Computed values

niobium(IV) oxide (space group I4₁/amd) | PBEsol | volume 11.6 Å³/atom; vs experimental value: NbO2 (I41/a): volume = 11.59 Å³/atom (diffraction)
RbSrUO₄ (space group I4mm) | HSE06 | calculated least direct gap 3.72 eV
TiIrZn (space group Cmcm) | r²SCAN | states at the Fermi level 0.38 per eV per atom
Hg₃MoSe₂F₆ (space group P1̄) | HSE06 | sizes of the largest moments within atomic spheres (Mo) 1.09 μB
Pt₆B (space group C2/c) | r²SCAN | colour CIELAB (L*) 86 | colour CIELAB (a*) 0.00 | colour CIELAB (b*) 7 | colour CIELAB (C*) 7
Ba₂AgUO₆ (space group C2/m) | r2SCAN shifted to the HSE06 gap | calculated onset above band gap 0.12 eV | onset of direct absorption at 10 per μm 1.89 eV | efficiency of an ideal solar cell 0.5 μm thick by direct absorption 21.9 %
CsBeCl3 (space group C2/m), Br substituting for Cl (3-fold site), 1 in 18 | HSE06 | calculated widest gap near the Fermi level 6.730 eV | calculated gap between filled and empty levels 6.730 eV
InGaAl₄P₂As₄ (space group Cm), (100)-plane biaxial strain: +2% | r²SCAN | calculated band gap 1.67 eV
Rb₃Pb₂PaO₆ (space group P3̄m1) | r2SCAN shifted to the HSE06 gap | refractive index at 589 nm (across c) 2.10 | refractive index at 589 nm (along c) 2.05
PtAl2 on AlN(000-1) | r²SCAN | interface energy 2.02 J/m²
hcp cobalt metal (space group P6₃/mmc), substitutional germanium atom, substitution level 1/36 | r2SCAN+rVV10 (remark: doubtful) | net spin moment of the cell 60.02 μB
YFePdGe₂ (space group I4̄m2) | r²SCAN | net moment 0.00 μB/atom
CuInHfTe₃ (space group Pnma) | r2SCAN+rVV10 | calculated least direct gap 0.05 eV | calculated band gap with spin-orbit coupling 0.06 eV
NiTiF6 (space group R-3) | r2SCAN+U+rVV10 | shear modulus 37 GPa | Young's modulus 81 GPa
calcium-intercalated graphite (CaC₆) | isotropic Eliashberg theory in r2SCAN | superconducting temperature by isotropic Eliashberg theory 13.4 K; vs experimental value: superconducting temperature = 11.5 K
ScSbSe₃ (space group P2₁/m), (001) facet, Se-terminated, with Se and Sb beneath | r2SCAN+rVV10 | surface energy 0.14 J/m2
Pd₇Cu₂Ag₃ (space group Fmmm) | r²SCAN | plasma frequency 5.10 eV | rms Fermi velocity 5.61 ×10⁵ m/s | resistivity times mean free path 12.3 ×10⁻¹⁶ Ω m² | lowest plasma frequency 4.56 eV | highest plasma frequency 5.35 eV | resistivity times mean free path along best axis 10.3 ×10⁻¹⁶ Ω m²
CdAsBr (space group P2₁/m) | r2SCAN+D3(BJ) | calculated band gap 0.39 eV
LaY₃Pt₈ (space group P3m1) | r²SCAN | mean Bader basin volume (La) 19.5 Å³ | mean Bader basin volume (Y) 14.8 Å³ | mean Bader basin volume (Pt) 20.7 Å³
B20 cobalt monosilicide (space group P2₁3), dilute Sb solute | r²SCAN | heat of solution of Sb on Si's site 2.02 eV | heat of solution of Sb on Si's site at saturation 2.21 eV | change of volume by one atom of Sb on Si's site 9.7 Å³ | binding energy of Sb on Si's site with a vacancy 0.51 eV
Fe₅CoGa₂ (space group Pbam) | r2SCAN+DMFT at 600 K with a fixed double counting | magnetic ions' share of the states at the poorer edge of the gap by DMFT, taken as 0 if there is no gap or a wide band sets it 0.00 % | mean lasting moment of the Fe atoms by DMFT 1.78 μB
InSbS3 (space group Pnma) | a thermal average over PBEsol's bands (fitted to HSE06's, with spin-orbit coupling) | holes' conductivity mass on HSE06's bands 1.138 mₑ
NbMoCr₂C₂ (space group P4mm), (110) facet, 4.3 Å slab | PBEsol | density of states within about 0.2 eV of the Fermi level 0.761 states/eV per atom
Li₃Cd₂RuO₆ (space group C2/m) | r²SCAN | hole mass (along b) 2.3 m_e | hole mass (at 13° from a) 5.3 m_e | hole mass (at 13° from the normal to the ab plane) 16 m_e
Ba5Ta4O15 (space group P-3m1), interstitial O, in the growth that favours it most | r2SCAN with HSE06 band edges | formation energy with Fermi level in mid gap 2.62 eV
Sc3Ga3Al2 (space group Cmcm) | r²SCAN | unscreened plasma energy of free electrons 2.79 eV | least unscreened plasma energy over polarisations 2.54 eV | lowest plasmon 14.53 eV | sunlight absorbed by an opaque piece 43 % | daylight through a 10 nm film 25 % | width of hyperbolic range 0.00 eV
RbAuZrTe₃ (space group P2₁/m) | r2SCAN+rVV10 | mean electron mass 0.57 m_e
A-site-ordered perovskite YCu₃Mn₄O₁₂ | r2SCAN+U | shear modulus 111 GPa | Young's modulus 286 GPa
HfZrLiZn (space group P4mm) | PET-OMat-S (machine-learned potential) | volume 18.3 Å³/atom
niobium(IV) sulfide (space group P6̄m2), sheet, 2-layer | vdW-DF-C09 | cleavage energy 0.55 J/m2
Zn3AsAt3 (space group Pm) | r2SCAN+rVV10 | mean Bader basin volume (Zn) 17.4 Å³ | mean Bader basin volume (As) 31.0 Å³ | mean Bader basin volume (At) 47.2 Å³
Pd₈Al₂Bi (space group Cm) | r²SCAN | field gradient Vzz (Al) 1.59 ×10²¹ V/m² | field gradient's asymmetry (Al) 0.70 | quadrupole coupling size (Al) 5.64 MHz | highest NQR line (Al) 1.57 MHz | field gradient Vzz (Bi) -7.82 ×10²¹ V/m² | field gradient's asymmetry (Bi) 0.79